* Tl2GeTe5 (space group P4/mbm): r²SCAN+rVV10 elastic shear modulus 12 GPa, Young's modulus 32 GPa
* zincblende TeZn, uniaxial [111] strain of +3%: PBE electron band mass 0.09 mₑ; vs expt.: unstrained TeZn (F-43m): electron mass 0.13 m_e
* As2Te2Ti3 (space group R-3m, rhombohedral): rev-vdW-DF2 E_f -0.8 eV per atom
* spinel Al2HgS4: r²SCAN+rVV10 net magnetic moment μ 0.0 Bohr magnetons per atom
* NaO6PbRuTi (space group F-43m, cubic): r²SCAN+rVV10 atomic volume 12 Å3/atom
* HfS6Zr (space group Pm, monoclinic), atomically thin sheet, N = 2 layers: PET-OMat-S+D3(BJ) (machine-learned potential) energy of cleavage 0.4 J m-2
* NaCaPt2P2 (space group P-6m2), wavelength: 633, thickness: 10: PBEsol lowest principal plasma energy 2.71 eV, reflectance at 633 nm 58 %, localized surface plasmon resonance quality factor −ε1/ε2 at 633 nm 1.04, CIE 1976 lightness (L*) 81, redness (a*) -5, CIE 1976 colour parameter b* 7
* Gd2Pt (space group Pnma, orthorhombic), compare: elements: LDA LDA equilibrium volume 23.74 Å3/atom, E_form calculated within the LDA -0.878 eV per atom, largest atomic magnetic moment in the local density approximation 6.96 μ_B; vs expt.: volume 25.52 Å³/atom (diffraction)
* Li2BaSi (space group Pmmn): PBE crystal density 3.02 g/cm3, decomposition energy ΔEd (compound minus competing phases) -17 meV per atom, energy of cohesion 2.70 eV per atom, DOS(EF) 0.12 per eV per atom; vs expt.: density 2.99 g/cm³ (X-ray density)
* FeSi-type GaPt: r²SCAN net magnetic moment μ 0.0 Bohr magnetons per atom
* AgCl3Pb (space group R3c, rhombohedral): r²SCAN+rVV10 crystal density 5.17 g/cm3, decomposition energy ΔEd (compound minus competing phases) 51 meV per atom, energy of cohesion 3.14 eV per atom
* YIrPtSi2 (space group P4/nmm): r²SCAN net magnetic moment μ 0.0 Bohr magnetons per atom